Experiment gives KYF4 (P32, Z = 18, 293 K, diffraction) a unit cell volume of 1770 Å³. Experiment gives Na2BHO3 (Pnma, Z = 4, diffraction) a unit cell volume of 298.8 Å³. Experiment gives Ca (Fm-3m, 4 atoms per cell, diffraction) a unit cell volume of 173.4 Å³. Experiment gives XeF2IF5 (I4/m, 36 atoms per cell, single crystal, X-ray diffraction) a unit cell volume of 640.2 Å³. Experiment gives SrO (rocksalt, Fm-3m, Z = 4, 298 K) a unit cell volume of 137.4 Å³. Experiments find that VClO (Pmmn, 6 atoms per cell, diffraction) has a unit cell volume of 98.67 Å³. Experiments find that ZnH10C4S2Cl2 (P21/c, 76 atoms per cell, 170 K, diffraction) has a unit cell volume of 964.9 Å³. Experiments find that H2C2SN (P21/c, Z = 8, 100 K, diffraction) has a unit cell volume of 587.7 Å³. Experiment gives C11H9Br2O2 (C2/m, 96 atoms per cell, 100 K, diffraction) a unit cell volume of 1075 Å³. Experiments find that CuInSe2 (chalcopyrite, I-42d, Z = 4, 300 K) has a unit cell volume of 387.5 Å³. Experiment gives In2Se3 (α (rhombohedral, R), R-3m, hexagonal axes, Z = 3) a unit cell volume of 403.5 Å³. Experiments find that VH5Se2NO7 (P21/m, 32 atoms per cell, diffraction) has a unit cell volume of 329.5 Å³. Experiments find that CoSn2 (I4/mcm, Z = 4, diffraction) has a unit cell volume of 221.1 Å³. Experiment gives LaTiNO2 (alloy, Imma, 20 atoms per cell, powder XRD) a unit cell volume of 245.5 Å³. Experiment gives Cu3SbSe4 (I-42m, 16 atoms per cell, diffraction) a unit cell volume of 361.5 Å³. Experiment gives C7H15N3O6 (P1, 31 atoms per cell, 105 K, diffraction) a unit cell volume of 263.9 Å³. Experiment gives TaNiTe5 (Cmcm, Z = 4, single crystal, powder and single-crystal X-ray diffraction) a unit cell volume of 725.7 Å³. Experiment gives USi3 (AuCu3 type, Pm-3m, 4 atoms per cell, given as U-U distance) a unit cell volume of 65.94 Å³. Experiments find that MoSe2 (drysdallite, P63/mmc, Z = 2) has a unit cell volume of 120.9 Å³. Experiment gives NbS (P-6m2, Z = 1, diffraction) a unit cell volume of 31.1 Å³. Experiments find that V5Si3 (hexagonal, Mn5Si3 type, P63/mcm, 16 atoms per cell, phase marked (C) in the table) has a unit cell volume of 213.5 Å³. Experiment gives Bi2S3 (Pnma, 20 atoms per cell, diffraction) a unit cell volume of 498.1 Å³. Experiment gives K2AlF5 (Cs2MnF5 structure type, tetragonal, P4/mmm, Z = 1, powder) a unit cell volume of 131.9 Å³. Experiment gives LaSi2 (I41/amd, 12 atoms per cell) a unit cell volume of 256.5 Å³. Experiment gives Ti3Pt (A15, Pm-3n, 8 atoms per cell) a unit cell volume of 127.5 Å³. Experiments find that AlN (rocksalt, Fm-3m, Z = 4) has a unit cell volume of 65.94 Å³. Experiment gives AlPS4 (P222, 12 atoms per cell, diffraction) a unit cell volume of 287.9 Å³. Experiments find that Mg3La (probably Fe3Al type (D0_3), Fm-3m, 16 atoms per cell, originally reported as B32 structure) has a unit cell volume of 423.4 Å³. Experiment gives CaS (Fm-3m, Z = 4) a unit cell volume of 184.9 Å³. Experiments find that Yb3F4S2 (I4/mmm, Z = 2, X-ray diffraction) has a unit cell volume of 278.7 Å³. Experiments find that SrAg2 (Imma, Z = 4, diffraction) has a unit cell volume of 306.9 Å³. Experiments find that K2MoCl6 (K2PtCl6 type, Fm-3m, 36 atoms per cell) has a unit cell volume of 955.7 Å³.